Sc<sub>4</sub>BiS<sub>3</sub> (I4/mmm, No. 139), under uniaxial strain of -2% in the [110] direction
functional: PET-OMAD-S (machine-learned potential)
atomic volume: 19.4 Å³ per atom

BaAmO3 (C2/c)
functional: r2SCAN
atomic volume: 16.7 Å³ per atom

Y3NiAu (C2/m)
functional: r2SCAN
atomic volume: 24.3 Å³ per atom

HoInS2 (R-3m)
functional: r2SCAN+rVV10
atomic volume: 24.9 Å³ per atom

TaZrCrRu (P4mm, No. 99)
functional: MACE-MPA-0 (machine-learned potential)
atomic volume: 16.2 Å³ per atom

InAlGe<sub>2</sub>O<sub>7</sub> (C2/m, No. 12)
functional: MACE-MPA-0 (machine-learned potential)
atomic volume: 12.0 Å³ per atom

Ag2PoI4 (I4/m)
functional: r2SCAN+rVV10
atomic volume: 35.6 Å³ per atom

YPd<sub>2</sub>Sb (Fm-3m, No. 225)
functional: r2SCAN
atomic volume: 19.4 Å³ per atom

MnZrTe<sub>3</sub> (P2<sub>1</sub>/m, No. 11)
functional: r2SCAN+rVV10
atomic volume: 26.7 Å³ per atom

rock-salt SrSe (Fm-3m)
functional: MS2
atomic volume: 30.6 Å³ per atom
observed: volume 30.23 Å³/atom (diffraction)

Sr<sub>2</sub>CeTaO<sub>6</sub> (C2/m, No. 12)
functional: r2SCAN+U
atomic volume: 15.0 Å³ per atom

BaReF<sub>6</sub> (R-3m, No. 166)
functional: r2SCAN
atomic volume: 14.9 Å³ per atom

Ba6Ti4O13(O2) (Pm)
functional: r2SCAN+rVV10
atomic volume: 14.3 Å³ per atom

Ta2RuGe2 (P4/mbm)
functional: HSE06
atomic volume: 15.8 Å³ per atom

Y<sub>3</sub>ScIn<sub>4</sub> (P4/mmm, No. 123)
functional: r2SCAN
atomic volume: 25.4 Å³ per atom

Ni<sub>2</sub>AgCuIn<sub>8</sub> (P422, No. 89)
functional: PBEsol
atomic volume: 19.2 Å³ per atom